Computed values

C20H18F8I2N4O2 (space group P-1)
functional: r²SCAN+rVV10
electron effective mass: 8.50 m_e

YScGa2N4 (space group I-4m2)
functional: HSE06
theoretical smallest direct gap: 2.626 eV
median energy of the optical transitions: 7.141 eV

FeSi4As4 (space group P1), substitutional tin impurity at the arsenic site, 1a position (0.33, 0.23, 0.77), optimal growth conditions for forming this defect
functional: r²SCAN with HSE06 band edges
formation energy with Fermi level at valence band top (charge 0): 1.53 eV
formation energy with Fermi level at valence band top (charge -1): 2.48 eV

Rh5CuAl6 (space group Immm)
functional: r2SCAN
volume: 13 Å³/atom

spinel ZnCo2O4
functional: revPBE+D3
remark: without LO-TO splitting
highest zone-center phonon: 692 cm-1
expt.: ZnCo2O4 (Fd-3m): highest zone-centre phonon = 717.8 cm⁻¹ (film, resonance Raman)

NbSbO4 (space group Pna21), Ni on Nb's site
functional: r²SCAN with HSE06 band edges
remark: further charges may be stable
unpaired electrons (charge -1): 0.00
unpaired electrons (charge -3): 2

SrIn2Sn2 (space group I4/mmm)
functional: r2SCAN
volume: 31 Å³/atom

RbAuBr3 (space group C2/m)
functional: r²SCAN+rVV10 shifted to the HSE06 gap
refractive index at long wavelengths: 3.02
electronic permittivity: 9.11
birefringence at long wavelengths: 1.574
birefringence at 589 nm: 0.945
onset of direct absorption at 1 per μm: 0.86 eV

Cs4K3NaBr8 (space group R-3m)
functional: HSE06
theoretical band gap with spin-orbit coupling: 5.24 eV

Na2HfSnSe4 (space group P2/m)
functional: r²SCAN+rVV10
formation energy: -1.2 eV/atom

Zr2Se (space group P6_3/mmc)
functional: optB88-vdW
lowest optical phonon at the zone centre (negative if imaginary): 82.01 cm⁻¹

Bi2OSF2 (space group Pmc2_1)
functional: r2SCAN
remark: signs depend on the cell's orientation
second-harmonic coefficient (d33): -15.6 pm/V
second-harmonic coefficient (d32): 6.09 pm/V
second-harmonic coefficient (d31): -4.23 pm/V

Zr2Mo4Ga3C3 (space group C2/c)
functional: r2SCAN
volume: 14 Å³/atom

Mg2Sn2AsP3 (space group C2)
functional: r²SCAN + SOC
r2SCAN gap with the coupling: 1.58 eV

ordered ZrAs0.5P0.5 (space group P6_3/mmc)
functional: r2SCAN
electrons per atom (filled shells, P 3p): 3.7
band centre from the Fermi level (filled shells, P 3p): -4.20 eV

Hf2CoSi2 (space group C2/m)
functional: PET-OMat-S (machine-learned potential)
bulk modulus: 167 GPa

Y4CoNi3 (space group Pmm2)
functional: r2SCAN
log moment slope with log volume: 1.53
hydrostatic bulk modulus: 71.6 GPa

TaN (space group I4_1md)
functional: HSE06 + SOC
undoped Seebeck coefficient (a, 600 K): 306 μV/K
undoped Seebeck coefficient (a, 900 K): 190 μV/K
undoped Seebeck coefficient (c, 600 K): 49 μV/K
undoped Seebeck coefficient (c, 900 K): 40 μV/K

InAlPSb (space group P222_1)
functional: GAM
lowest optical phonon at the zone centre (negative if imaginary): 58.96 cm⁻¹

GdLuO3 (space group Pnma), (001) surface, terminated by 2 O, with O beneath
functional: r2SCAN
empty surface states below conduction bottom: 0.68 eV
tensile surface stress averaged over directions: 2.7 N/m

K2MgB4N4H20 (space group I4_1/a), electrons in the conduction band
functional: HSE06 + SOC
highest power factor over relaxation time (300 K): 4.2 ×10¹⁰ W/(m K² s)
highest power factor over relaxation time (600 K): 10 ×10¹⁰ W/(m K² s)
highest power factor over relaxation time (900 K): 14 ×10¹⁰ W/(m K² s)

BaPt5Si2 (space group Immm)
functional: r2SCAN
interband ε2 (3 eV): 11
interband ε2 (5 eV): 6.2

Cu2WO4 (space group P-1)
functional: r2SCAN
highest mode slope: 1.2 cm-1/GPa
highest mode Gruneisen parameter: 0.06
least Gruneisen parameter of modes from 50 cm-1: -1.4
bulk modulus: 45 GPa

Ba6RhAs2Cl3 (space group C2/m)
functional: r²SCAN + SOC
valence spin splitting: 0.00 meV
valence spin splitting coefficient α: 0.00 eV Å
conduction spin splitting: 0.00 meV
conduction spin splitting coefficient α: 0.00 eV Å

NaTlYCl5 (space group C2/c)
functional: r²SCAN+rVV10
theoretical least direct gap: 4.76 eV
theoretical band gap with spin-orbit coupling: 4.37 eV

MgHg4Se4Te (space group I-4m2), +3.6% biaxial strain in the (001) plane
functional: WC
volume: 30 Å³/atom

CsNaV2Cl8 (space group R-3)
functional: r²SCAN+U+rVV10
volume: 28 Å³/atom

CdRh2O4 (space group Fd-3m)
functional: HSE06
theoretical band gap: 2.8 eV

LaMg2Cu2Ge2 (space group R-3m)
functional: r2SCAN
field gradient Vzz (Ge): 2.44 ×10²¹ V/m²
field gradient's asymmetry (Ge): 0.00
quadrupole coupling size (Ge): 11.6 MHz
highest NQR line (Ge): 1.93 MHz

Li2Ga3AlIn2 (space group Immm), at the lattice parameters of Zn2Ga3AlIn2
functional: r2SCAN
density of states within about 0.2 eV of the Fermi level: 0.337 states/eV per atom

K2Ru(SO4)2·6H2O (space group P2_1/c)
functional: r2SCAN
shear modulus: 11.2 GPa
Young's modulus: 29.9 GPa
Poisson ratio: 0.33
density: 2.47 g/cm³
hydrostatic bulk modulus: 29.2 GPa
universal anisotropy index: 0.36

LaPd2Al3 (space group P6/mmm)
functional: r2SCAN
density of states within about 0.4 eV of the Fermi level: 0.456 states/eV per atom